Simulation summary

* Bi2(SeO3)3 in P2_1/c, No. 14: r²SCAN m*_h (∥ [10−1]) 8.7 m₀, effective mass of holes in the b direction 11 m₀, effective mass of holes at an angle of 7° to [101] 19 m₀
* MgInGa in P-62m: r²SCAN ε_2^inter(3 eV) 9.5, ε_2^inter(5 eV) 1.8
* TiPtGa in P6_3/mmc, No. 194: r²SCAN mean Ti Bader volume 10.3 Å3, mean Pt Bader volume 22.5 Å3, mean Ga Bader volume 13.1 Å3
* ordered ZnSe0.25S0.75 in R3m, No. 160: HSE06 theoretical lowest direct bandgap 2.73 eV, theoretical E_g^SOC 2.60 eV, theoretical smallest same-k valence-to-conduction gap with SOC 2.60 eV
* Ruddlesden–Popper Sr3Ti2O7, -0.75% (100) biaxial strain: MACE-MPA-0+D3(BJ) (machine-learned potential) elastic strain energy 1.400 meV atom⁻¹, half-trace of the in-plane stress tensor (compression negative) -2.341 GPa
* Rb3Ce2TmS6 in C2/m, No. 12: r2SCAN+rVV10 shifted to the HSE06 gap refractive index in the long-wavelength limit 2.00, electronic dielectric constant 3.99, RI at 589 nm 2.05, Δn (long-wavelength limit) 0.083, birefringence value (Δn) at λ = 589 nm 0.097, Abbe no. 25
* Bi2S3 in R-3m, No. 166, electrons in the conduction band: r2SCAN with spin–orbit coupling (remark: The undoped crystal's own electrons and holes change the coefficient by 10 μV/K or more up to 10¹⁸ per cm³ at 600 K and up to 10¹⁹ at 900 K, and the second set's often at heavier doping and lower temperature too. Those values hang on the gap, and on giving electrons and holes the same relaxation time. r2SCAN usually makes a gap too narrow. HSE06 gives these bands a gap of 0.61 eV) thermoelectric power (TEP) at 600 K with doping of 1e+18 per cubic centimetre -299 uV/K, thermoelectric power (TEP) at 600 K with doping of 1e+19 per cubic centimetre -249 uV/K, thermoelectric power (TEP) at 600 K with doping of 1e+20 per cubic centimetre -103 uV/K
* C8H8O6Zn in C2/c: r2SCAN+rVV10 electron DOS effective mass 6.7 m₀, effective DOS N_c (T = 300 K) 4.3e+20 cm⁻³, energy separation to the next conduction band 0.00 eV, effective mass of holes 10 m₀, DOS effective mass m*_DOS (holes) 13 m₀, N_V (300 K) 1.1e+21 cm⁻³
* SrBiFeO4 in P21/m: r2SCAN+U effective electron mass in the a direction 0.97 m₀, electron mass parallel to the b-axis 1.3 m₀, m_e* (⊥ ab) 22 m₀
* Ga2Al4P3Sb3 in P-4m2: HSE06 theoretical lowest direct band-gap energy E_dir 1.152 eV
* Bi2WO6 in P42/mnm, holes: r2SCAN with spin–orbit coupling thermoelectric power (TEP) at room temperature with doping of 1e+18 per cubic centimetre 465 uV/K, thermoelectric power (TEP) at room temperature with doping of 1e+19 per cubic centimetre 272 uV/K, thermoelectric power (TEP) at room temperature with doping of 1e+20 per cubic centimetre 118 uV/K, thermoelectric power (TEP) at room temperature with doping of 1e+21 per cubic centimetre 78 uV/K
* PbFCl-type BaBrF: HSE06 theoretical electronic band gap 6.1 eV; vs measured: band gap = 8.3 eV (excitation spectrum threshold)